DFT results

| Formula | Symmetry | System | Method | Average volume per atom [Å³/atom] | measured |
|---|---|---|---|---|---|
| BaSrBi2O2Se3 | Cm | - | DFT-HSE06 | 25.9 | - |
| silver bromide | P-421m | - | r2SCAN+rVV10 | 24.2 | AgBr (Fm-3m): volume = 24.07 Å³/atom (diffraction) |
| ScGeTe | P-3m1 | - | DFT-r2SCAN | 26.5 | - |
| InAl2P2As | I-4m2 | -1.2% uniaxial strain along [110] | DFT-PBEsol | 22.7 | - |
| Ti5RhZn4 | P4/mmm | - | DFT-r2SCAN | 15.1 | - |
| Pb4CdS3Se2 | I4/mmm | -1.2% [001] uniaxial strain | PET-OMat-S (machine-learned potential) | 27.2 | - |
| ZnNiGaAl | P4mm | - | DFT-r2SCAN | 13.5 | - |
| FeSiB | Pnnm | - | DFT-r2SCAN | 10.8 | - |
| In4AlP3SbAs | Cm | - | MACE-MPA-0 (machine-learned potential) | 27.5 | - |
| Y3Zn4Ga2 | C2/m | - | DFT-r2SCAN | 20.1 | - |
| C32H30Cu2N6O6 | P-1 | - | r2SCAN+rVV10 | 9.5 | - |
| BaSrSn2N4 | I-4 | - | DFT-HSE06 | 17.7 | - |